AlAs (space group F-43m), with the lattice vectors of AlP; GW (G₀W₀@PBE); calculated minimum direct energy gap 3.724 eV [measured: unstrained AlAs (F-43m): smallest direct gap 3.0 eV (approximate)]
cubic BAs, -0.75% [110] uniaxial strain; HSE06@PBE; calculated minimum direct energy gap 3.977 eV [measured: unstrained BAs (zinc blende, F-43m): smallest direct gap 4.12 eV (300 K, spectroscopic ellipsometry)]
vacancy-ordered double perovskite Cs2PtBr6 (space group Fm-3m); DFT-PBEsol; calculated minimum direct energy gap 1.282 eV [measured: optical gap 1.88 eV (powder)]
rhombohedral KO3Nb (space group R3m); GW (G₀W₀@PBE); calculated minimum direct energy gap 4.371 eV
YSc2InN4 (space group I4/mmm); LAK; calculated minimum direct energy gap 1.257 eV
WMoSe3Te (space group Pmn21), nanosheet, 2 monolayers; HSEsol; calculated minimum direct energy gap 1.388 eV
SrCaTi2O6 (space group I-42m); DFT-PBE; calculated minimum direct energy gap 2.271 eV
NaCl-type SrO, under 12 GPa; GW (G₀W₀@PBE); calculated minimum direct energy gap 4.873 eV [measured: SrO (NaCl structure, Fm-3m) at ambient pressure: smallest direct gap 5.79 eV (2 K, at X)]
CdZnSe2 (space group P3m1), (11-20) surface, 4.1 Å film; HSE06@PBE; calculated minimum direct energy gap 3.302 eV [measured: bulk CdZnSe2 (alloy, F-43m): band gap 2.1 eV (experimental value quoted from Adachi's 2009 compilation)]
InAl3P2As2 (space group P-4m2); GW (G₀W₀@PBE); calculated minimum direct energy gap 1.882 eV
Ga2AlN3 (space group Cm); PBE0@PBE; calculated minimum direct energy gap 4.343 eV [measured: Ga2AlN3 (alloy, P63mc): band gap 4.09 eV (film, photoluminescence peak)]
ordered Ga0.5Al0.5N (space group P4/mmm); PW91; calculated minimum direct energy gap 2.235 eV